HSE06 hybrid DFT predicts that Ce-site Sc (ScCe) in ceria (CeO2) (Fm-3m) (remark: the host may rearrange around Sc_Ce(+1); the host may rearrange around Sc_Ce(+2)) has a trap level Et − Ev (2+/+) of 0.64 eV and a trap depth Ec − Et (2+/+) of 2.88 eV.

r2SCAN meta-GGA predicts that HfZrTiPd4As4 (Pm) has a size of the Zr NMR quadrupolar coupling CQ of 14.3 MHz, a Zr NQR frequency ν_NQR (highest line) of 4.30 MHz, an EFG tensor eigenvalue Vzz for Ti of 2.62 ×10²¹ V/m², an EFG asymmetry parameter η at the Ti site of 0.84, a size of the Ti NMR quadrupolar coupling CQ of 15.7 MHz and a Ti NQR frequency ν_NQR (highest line) of 3.10 MHz.

r2SCAN with HSE06 band edges predicts that O on N's site in Ga3AlN4 (Cm) (site 2a at 0.44 0 0.77, in the growth that favours it most) (remark: further charges may be stable) has an energy of defect formation with the Fermi level at the gap centre of 0.41 eV.

r2SCAN+rVV10 gives InO (I4/mmm) a ρ of 6.02 g/cm3, a ΔE vs. competing phases of 21 meV/atom and a cohesive energy of 4.29 eV atom⁻¹.

r2SCAN meta-GGA predicts that WFe6Al5 (Cmmm) has an EFG tensor eigenvalue Vzz for W of -5.68 ×10²¹ V/m² and an EFG asymmetry parameter η at the W site of 0.94.

r2SCAN, of the electrons alone, at long wavelengths gives InGaO3 (R3c) a refractive index n of 2.072 and an optical anisotropy Δn of 0.054.

HSE06 hybrid DFT predicts that Mg on Ga's site next to P on N's site in wurtzite GaN (P63mc) (remark: Mg_Ga–P_N can rearrange into a lower defect; shallow levels aren't counted) has a lowest stable charge state of -1 e.

HSE06 hybrid DFT predicts that SrCa(CO3)2 (C2/c) has a calculated bandgap energy of 6.75 eV.

r2SCAN meta-GGA gives Sr-site Y (YSr) in SrPt4P6 (C2/c) (substituted fraction x = 1/4) a unit-cell parameter a of 8.270 Å, a cell length b of 8.024 Å, a cell length c of 11.49 Å, a ⟨d⟩ from the doped site to its 6 NNs of 2.871 Å and an atomic volume change ΔΩ/Ω0 of -0.338 %.

r2SCAN meta-GGA gives a dilute Nb solute in TiGeSi (C2/c) (remark: it replaces Ti) a solution energy E_sol at solute saturation of -0.15 eV and a volume difference relative to the pure host of 1.4 Å³ per solute atom.

r2SCAN+rVV10 predicts that LaOF(001) (P4/nmm) on top of WS2(0001) (P63/mmc), lattice match 2 has a work per unit area to separate the interface into two free surfaces of 0.369 J m⁻², a shortest interatomic distance across the interface of 2.87 Å and an interface dipole of 0.0387 eV.

r2SCAN+SOC predicts that Ba3TeO6 (Fm-3m) has a split-off energy Δso of 0.018 eV, a valence-band spin splitting of 0.00 meV, a spin-splitting parameter α of the valence band of 0.00 eV Å, a conduction band spin-splitting energy of 0.00 meV and a coefficient α of the linear-in-k spin splitting in the conduction band of 0.00 eV Å.

r2SCAN meta-GGA predicts that Ta2Ru3Si2 (R3m) has an in-plane (ab) hole effective mass of 0.41 m₀ and a hole eff. mass (c direction) of 2.9 m₀.

HSE06 hybrid DFT predicts that Zr-site Te (TeZr) in a-ZrO2 (remark: this method failed its lab check; a learned potential made the glass) has a σ of ε(+2/+1) − E_VBM over sites of 0.35 eV, a σ of ε(+1/0) − E_VBM over sites of 0.18 eV, a σ of ε(0/-1) − E_VBM over sites of 0.30 eV and a σ of ε(+2/0) − E_VBM over sites of 0.25 eV.

DFT-LDA predicts that the (100) face of SrNiAgGe (P4/nmm) (5.9 Å thick) has a N(E) within ~0.2 eV of EF of 0.352 states/eV per atom.

r2SCAN meta-GGA gives Mg3Rh4B2 (P2/m) a resistivity × MFP, worst axis of 21.3 ×10⁻¹⁶ Ω m².

r2SCAN+rVV10 gives CuAlGeS4 (I-4) a modulus of rigidity of 35 GPa and an elastic modulus (E) of 86 GPa.

PET-MAD-S 1.6+D3(BJ) (machine-learned potential) gives vacancy-ordered double perovskite Cs2TiCl6 a cell volume per atom of 29.2 Å3/atom. Measurements on Cs2TiCl6 (Fm-3m) find a volume of 29.64 Å³/atom (diffraction).

DD-RSH-CAM predicts that Cd-site Li (LiCd) in Ruddlesden-Popper Rb2CdCl4 (remark: further charges may be stable) has a trap level Et − Ev (+/0) of 1.81 eV, a trap depth Ec − Et (+/0) of 5.17 eV, a trap level Et − Ev (0/-) of 2.08 eV and a trap depth Ec − Et (0/-) of 4.91 eV.

a thermal average over PBEsol's bands (fitted to HSE06's) gives KMgP (P4/nmm) an electron conductivity mass m*c from the HSE06 band structure of 0.235 m₀.

GGA-PBEsol gives Sr3Ga2Cu2O5Se2 (I4/mmm) (+0.5% uniaxial strain along [100]) a cell volume per atom of 14.7 Å3/atom.

r2SCAN+rVV10 gives ordered ZrSe0.5S1.5 (C2/m) (temp. 300 K) a third- to second-order force ratio F3/F2 in percent at classical thermal displacements of 18, a 100 × τ_4ph⁻¹/τ_total⁻¹ for heat-carrying modes of 9 and a coherence contribution to lattice thermal conductivity in percent of 3.

HISS gives a 2D sheet of CaOCl (C2/m) (1-layer-thick film) a surface EA of 2.95 eV.

r2SCAN+SOC predicts that mobile holes (h⁺) in yavapaiite-type BaGe(PO4)2 has a (S²σ/τ)_max at T = 300 K of 16 ×10¹⁰ W/(m K² s), a (S²σ/τ)_max at T = 600 K of 27 ×10¹⁰ W/(m K² s) and a (S²σ/τ)_max at T = 900 K of 34 ×10¹⁰ W/(m K² s).

r2SCAN+U predicts that BeMnPaO5 (C2/c) has a formation energy per atom of -3.05 eV atom⁻¹.

BEEF-vdW predicts that Pd2Au2Zn (I4/mmm) has a cell volume per atom of 16.5 Å3/atom.

r2SCAN+rVV10 gives Be2(AsO4)(OH)·2H2O (P21/c) a per-atom electron population of the occupied O(2p) states of 5.0 and an O 2p-band center vs. VBM (occupied states) of -2.58 eV.

HSE06 hybrid DFT gives Ni3Cr10O18 (P-3) a calculated bandgap energy of 3.97 eV.

r2SCAN+rVV10 predicts that the (001) face of stannite-type Cu2HgSiTe4 (terminated by a half layer of Cu over 2 Te) has a surface energy σ of 0.45 J m⁻².

SOGGA gives Co2PdSe4 (P1) (P1-ordered) (remark: doubtful: it includes the strain energy of another functional's geometry) a formation energy per atom of -0.30 eV atom⁻¹.

GGA-PBEsol predicts that ordered PbS0.125Se0.875 (P-6m2) has a cell volume per atom of 34.4 Å3/atom.

r2SCAN meta-GGA gives Ti(TeO3)2 (P21/c) (remark: without LO-TO splitting) a highest-frequency Γ mode without LO–TO splitting of 861 1/cm.